tetragonal CrIr₆Mn [P4/mmm, No. 123]; r2SCAN (remark: metallic, and in good metals electrons carry most of the heat); bulk/shear modulus ratio 1.51; speed of longitudinal sound waves 5.52 km s⁻¹; shear wave velocity 3.27 km s⁻¹; average sound velocity 3.62 km s⁻¹; Debye temp. 449 K; theoretical minimum κ_L 1.2 W/m-K
rhombohedral AsBi₄Ga₃In₂ [R3m, No. 160], at the lattice parameters of In₂Al₃AsBi₄; MACE-MPA-0 (machine-learned potential); lowest optical phonon frequency at Γ (imaginary shown as negative) 19.45 1/cm
alphaII-vanadyl phosphate, hydrogen at an interstitial site (Hᵢ), growth conditions most conducive to defect formation; r2SCAN+rVV10 with HSE06 band edges (remark: further charges may be stable); defect formation energy at the valence band maximum (q = +1) -1.87 eV; defect formation energy at the valence band maximum (q = 0) 0.26 eV
AgGa5S8 [P-42m]; r2SCAN; powder SHG coefficient 11.0 pm/V; max. d_SHG (all polarizations parallel) 15.1 pm/V; Miller coefficient 0.111 pm/V
tetragonal Ca₂Ge₃Ir₄Sc [P4̄m2, No. 115]; r2SCAN; elastic constant C11 194 GPa; elastic constant C12 105 GPa; elastic constant C13 106 GPa; elastic constant C33 226 GPa; elastic constant C44 43.0 GPa; elastic constant C66 82.4 GPa
Li2PbGeS4 [I-42m]; GW (G0W0 from r2SCAN); calculated direct gap E_g^dir 3.59 eV; renormalisation factor Z at the valence-band maximum 0.76; QP renormalization factor Z_CBM 0.79; calculated E_gap with SO coupling 2.68 eV; calculated minimum vertical band gap in the presence of SOC 2.75 eV [experiment: band gap 2.41 eV]
melt-quenched amorphous silicon aluminum oxynitride (Al/(Si+Al) = 0.25, N/(N+O) = 0.2); r2SCAN+rVV10 (remark: a learned potential made the glass); harmonic heat capacity at 500 K 0.977 J/g·K; harmonic heat capacity at 600 K 1.04 J/g·K
YBO2Se [Cmc21], F on O's site, site 4a at 0 0.12 0.52, in the growth that favours it most; r2SCAN with HSE06 band edges; defect formation energy E^f for a mid-gap Fermi level 1.60 eV
orthorhombic aluminum tantalate [Pnc2, No. 30], T/K = 600; r2SCAN; cubic force at classical thermal amplitudes (% of harmonic) 17; four-phonon scattering as a percentage of all scattering of heat-carrying phonons 6; percentage contribution of tunneling to thermal conductivity 19
monoclinic CaCrF₅ [C2/c, No. 15], T/K = 300; r2SCAN+U; phonon frequency below which 50% of the heat is carried for a grain size of 100 nm 97 1/cm; phonon frequency below which 90% of the heat is carried for a grain size of 100 nm 375 1/cm
YZr2Zn3 [P4/mmm]; r2SCAN; interband imaginary permittivity ε″ at 3 eV 13; interband imaginary permittivity ε″ at 5 eV 6.5
orthorhombic Co₁₄FeMn [Cmmm, No. 65]; r2SCAN + SOC; spin magnetization 2.17 T
NaAlO2 [Pna21], holes; HSE06 + SOC; peak relaxation-time-normalized power factor at 300 K 19 ×10¹⁰ W/(m K² s); peak relaxation-time-normalized power factor at 600 K 25 ×10¹⁰ W/(m K² s); peak relaxation-time-normalized power factor at 900 K 26 ×10¹⁰ W/(m K² s)
rhombohedral Cr₄MgS₈ [R3̄m, No. 166]; r2SCAN; bulk modulus 60 GPa
tetragonal Al₄AsGaN₄ [I4̄m2, No. 119], uniaxial [001] strain of +1.5%; MVS (remark: doubtful); 589 nm reflectivity 5.778 %; real part of the complex refractive index at 589 nm 1.583; 589 nm extinction coefficient 0.219
ScPtGaAl [Cmc21], (110) surface, 11.5 Å film; HSE06; calculated VBM–CBM gap 0.00 eV
tetragonal C₅Hf₄Ta [I4/m, No. 87]; r2SCAN; elastic constant C16 10.6 GPa
cubic BiCa₆O₈ [Fm3̄m, No. 225]; r2SCAN; G-modulus 64.0 GPa; Young's modulus E 158 GPa; Poisson's ratio 0.24; crystal density 4.29 g/cc; bulk modulus −V(∂P/∂V) 99.8 GPa; universal anisotropy index A^U 0.00
YSi2 [P6/mmm]; LDA; formation energy -0.62 eV per atom
corundum-type indium(III) oxide; EV93; effective mass of electrons 0.19 m0 [experiment: In2O3 (Ia-3): electron mass 0.3 m_e (crystalline)]
trigonal Cu₂InLaO₄ [P3̄m1, No. 164]; r2SCAN; elastic constant C11 145 GPa; elastic constant C12 80.5 GPa; elastic constant C13 93.8 GPa; elastic constant C33 252 GPa; elastic constant C44 10.9 GPa; elastic constant C14 -2.6 GPa
triclinic F₆FeTi [P1̄, No. 2]; r2SCAN+U; max. atomic-sphere spin moment m_s 3.48 Bohr magnetons
monoclinic AsSeTi [C2/m, No. 12]; BEEF-vdW; volume per atom 18.4 A^3/atom
trigonal LiMn₂Se₆Zr [P3̄m1, No. 164]; r2SCAN+rVV10; Zr quadrupolar asymmetry parameter η_Q 0.00; magnitude of the Zr quadrupole coupling constant 13.0 MHz; highest Zr NQR frequency 3.90 MHz